Computed values

When RhSiTe in P21/c is calculated with HSE06, the computed least direct gap is 1.21 eV, the computed band gap with spin-orbit coupling is 0.95 eV and the computed least direct gap with spin-orbit coupling is 1.19 eV. When KTlZrF6 in P-31c is calculated with r2SCAN, the computed least direct gap is 5.25 eV and the computed band gap with spin-orbit coupling is 5.03 eV. We ran HSE06 on K4Cu3F10 in I4/mmm and found that its computed least direct gap is 2.26 eV. When Rb2CuVS4 in Fddd (on the r2SCAN+rVV10 structure) is calculated with mTASK, the computed least direct gap is 2.03 eV. We ran HSE06 on LiHfNiGa in F-43m and found that its computed least direct gap is 1.68 eV, its computed band gap with spin-orbit coupling is 1.03 eV and its computed least direct gap with spin-orbit coupling is 1.62 eV. We ran HSE06 on Na2LaIrO6 in P21/c and found that its computed least direct gap is 1.19 eV. As measured, Cu3V2O8 (P-1) has a density of 4.5 g/cm³ (mcbirneyite, calculated from X-ray cell). We ran PBE0 on Cu3V2O8 in P-1 and found that its computed least direct gap is 4.26 eV, its density is 4.24 g/cm³ and its energy above competing phases is 6 meV/atom. When Rb2CuFe(CN)6 in I4/mmm is calculated with HSE06, the computed least direct gap is 3.68 eV. Measurements on InSe (hexagonal layered) find a smallest direct gap of 1.4 eV. Measurements on InSe (phase not stated) find a band gap of 1.32 eV (0 K). We ran HSE06 on InSe in P-3m1 and found that its computed least direct gap is 0.99 eV and its computed band gap with spin-orbit coupling is 0.96 eV. When Sb2SeS2 (alloy, Pnma) is measured, the band gap is 1.42 eV (film, optical transmission). We ran r²SCAN+rVV10 on Sb2SeS2 in Pnma and found that its computed least direct gap is 1.35 eV. We ran r²SCAN+U on CdNi2TeO6 in R3 and found that its computed least direct gap is 2.03 eV. We ran HSE06 on Cs2AuTaS4 in Fddd and found that its computed least direct gap is 3.36 eV, its computed band gap with spin-orbit coupling is 3.11 eV and its computed least direct gap with spin-orbit coupling is 3.29 eV.